Computed values

At the r2SCAN+U level, K2CePuO4 (space group P2/m) shows an abs(m_spin) on Ce (SOC) of 0.93 Bohr magnetons, an abs(m_spin) on Pu (SOC) of 4.27 Bohr magnetons and a total spin moment M_spin with spin–orbit coupling (SOC) of 5.85 μB per formula unit. At the DFT-r2SCAN level, Ti5BBi3 (space group P63/mcm) shows a mean Bader charge on titanium atoms of 1.14 e, a mean Bader charge on boron atoms of -1.72 e and a mean Bader charge on bismuth atoms of -1.32 e. According to DFT-PBEsol, ZrCuGa (space group P63/mmc) has an average volume per atom of 16.1 Å³/atom. At the DFT-r2SCAN level, FeCo6Ni2 (space group Immm) (remark: doubtful: two programs disagree under PBEsol) shows a formation energy from the elements of -0.01 eV atom⁻¹. At the DFT-r2SCAN level, Pt3PdGe4 (space group Pm) shows a crystallographic density Dx of 12.46 g/cm^3, an average nearest-neighbor distance of 2.486 Å, an a-axis lattice constant of 5.772 Å, a cell length b of 3.681 Å, a lattice parameter c of 6.163 Å and an interaxial angle β in the conventional cell of 90.09 °. According to r2SCAN+U, Cu5FeIn6O13 (space group P-6m2) has an incompressibility of 149 GPa. According to GFN1-xTB (tight binding), GeSiC (space group I-4m2) (biaxial ε∥ = +3%, (001) plane) has an elastic strain energy of 17.84 meV per atom and a direction-averaged in-plane stress σip (positive for tension) of 6.237 GPa. At the DFT-r2SCAN level, MgPtCuZn (space group I-4m2) shows an interband imaginary permittivity ε″ at 0.5 eV of 50, an interband imaginary permittivity ε″ at 0.75 eV of 39, an interband imaginary permittivity ε″ at 1 eV of 40, an interband imaginary permittivity ε″ at 1.25 eV of 20, an interband imaginary permittivity ε″ at 1.5 eV of 14 and an interband imaginary permittivity ε″ at 2 eV of 8.1. At the DFT-r2SCAN level, MoNi5 (space group P-62m) shows an a-axis lattice constant of 4.366 Å, a lattice parameter c of 4.069 Å, a crystallographic density Dx of 9.626 g/cm^3, an average nearest-neighbor distance of 2.490 Å, a minimum first-shell distance around Mo of 2.521 Å and a longest Mo–X distance (X = first-shell neighbor) of 2.529 Å. According to r2SCAN with HSE06 band edges, a NbB2 contact on AlGaN2(0001) (remark: this method failed its lab check) has an electron barrier height of 2.61 eV and a hole barrier height of 1.57 eV. According to DFT-HSE06, N on Ga's site in GaAl3N4 (space group Pmn21) has a transition level ε(+2/+1) measured from the VBM of 1.13 eV, a transition level ε(+2/+1) measured down from the CBM of 3.84 eV, a transition level ε(+1/0) measured from the VBM of 2.22 eV, a transition level ε(+1/0) measured down from the CBM of 2.74 eV, a transition level ε(0/-1) measured from the VBM of 2.54 eV and a transition level ε(0/-1) measured down from the CBM of 2.43 eV. At the DFT-r2SCAN level, MgSc2HfS6 (space group R3) shows a highest polar LO phonon frequency of 396 cm-1. At the OFR2 level, the (11-20) surface of VCu2 (space group P6/mmm) (8.3 Å film) shows a N(E) within ~0.2 eV of EF of 1.066 states/eV per atom. At the r2SCAN+rVV10 level, BiRuF7 (space group P1) shows a crystallographic density Dx of 6.18 g/cm^3, a ΔE vs. competing phases of 36 meV per atom and a cohesive energy per atom of 3.95 eV atom⁻¹. At the DFT-r2SCAN level, Ca2CuAu3Sn4 (space group P-4m2) shows a real part ε1 of the complex permittivity for 633 nm light of -1.2 and an imaginary dielectric function ε2(633 nm) of 10. At the DFT-r2SCAN level, a-Al2O3 with a Nb3Y metal gate (remark: a learned potential made the glass; this method failed a lab check: effective work function on HfO₂) shows an effective gate work function φm,eff of 3.57 eV. According to DFT-r2SCAN, Ti3Ni20B6 (space group Fm-3m) has a formation energy from the elements of -0.43 eV atom⁻¹. At the r2SCAN+rVV10 level, CsMnPaSe3 (space group Cmcm) shows a formation energy from the elements of -1.41 eV atom⁻¹. According to DFT-r2SCAN, CrAu8 (space group I4/mmm) has an electric field gradient (EFG) Vzz at chromium nuclei of -0.33 ×10²¹ V/m², an electric field gradient asymmetry η at the chromium nucleus of 0.00, a modulus of the chromium nuclear quadrupole coupling e²Qq/h of 1.19 MHz and a maximum chromium nuclear quadrupole resonance (NQR) frequency of 0.593 MHz. According to DFT-r2SCAN, Be2SnSiP4 (space group I-4) has a u_rms of Be along c at 298 K of 0.088 Å, an rms displacement of Be perpendicular to c at 298 K of 0.089 Å, a u_rms of Sn along c at 298 K of 0.078 Å, an rms displacement of Sn perpendicular to c at 298 K of 0.076 Å, a u_rms of Si along c at 298 K of 0.074 Å and an rms displacement of Si perpendicular to c at 298 K of 0.075 Å. According to DFT-r2SCAN, Sc4Zn2Ga5 (space group P2/m) has a 450 nm reflectance of 49 %, a 550 nm reflectance of 48 %, a 633 nm reflectance of 49 % and a 650 nm reflectance of 50 %. At the r2SCAN+U level, MgVO2 (space group Fd-3m) shows a formation energy from the elements of -2.59 eV atom⁻¹. At the r2SCAN+rVV10 level, TaW3Se5Te3 (space group P3m1) shows an a-axis lattice constant of 3.424 Å and a lattice parameter c of 26.95 Å. At the r2SCAN+rVV10 shifted to the HSE06 gap level, Ce3ScO4Br4 (space group Amm2) shows an optical absorption edge at 1 μm⁻¹ (direct transitions only) of 3.51 eV, a calculated absorption edge offset above Eg of 0.10 eV, an optical absorption edge at 10 μm⁻¹ (direct transitions only) of 6.73 eV, an absorption coefficient at 589 nm from direct transitions of 0.00 per μm and an ideal solar conversion efficiency of a 0.5 micron thick PV cell without phonon-assisted absorption of 0.9 %. According to r2SCAN+rVV10, GeV4Te8 (space group F-43m) has an electric field gradient (EFG) Vzz at germanium nuclei of 0.00 ×10²¹ V/m², an electric field gradient (EFG) Vzz at vanadium nuclei of 0.87 ×10²¹ V/m², an electric field gradient asymmetry η at the vanadium nucleus of 0.00, a modulus of the vanadium nuclear quadrupole coupling e²Qq/h of 1.09 MHz and a maximum vanadium nuclear quadrupole resonance (NQR) frequency of 0.233 MHz. At the MACE-MPA-0 (machine-learned potential) level, LaAuCdGe2 (space group I-4m2) (remark: without LO-TO splitting) shows a maximum zone-center phonon frequency (no LO-TO splitting) of 222 cm-1. Experiment gives YAu2 (I4/mmm) a formation enthalpy of -0.8768 eV/atom (high-temperature direct synthesis calorimetry). According to r2SCAN+rVV10, corrected for spin-orbit coupling, YAu2 (space group I4/mmm) has a formation energy from the elements of -0.91 eV atom⁻¹. At the r2SCAN+U level, La3MoO7 (space group Cmcm) shows a formation energy from the elements of -3.30 eV atom⁻¹. Experimentally, unstrained LiO (P63/mmc) has an optical gap of 3.0 eV (powder, 295 K, UV/Vis diffuse reflectance). According to AM05, hexagonal LiO (+0.75% [1-100] uniaxial strain) has a calculated electronic band gap of 2.32 eV. According to r2SCAN+rVV10, Ca2HgUS6 (space group R3) has a mean Bader charge on calcium atoms of 1.53 e, a mean Bader charge on mercury atoms of 0.62 e, a mean Bader charge on uranium atoms of 2.20 e and a mean Bader charge on sulfur atoms of -0.98 e. At the DFT-r2SCAN level, V2Ni3Pd4 (space group C2/m) shows an average volume per atom of 13.0 Å³/atom. At the r2SCAN+U level, AgCoPO4 (space group I-4) shows a mean local plus induced spin moment per Co atom of 3 Bohr magnetons.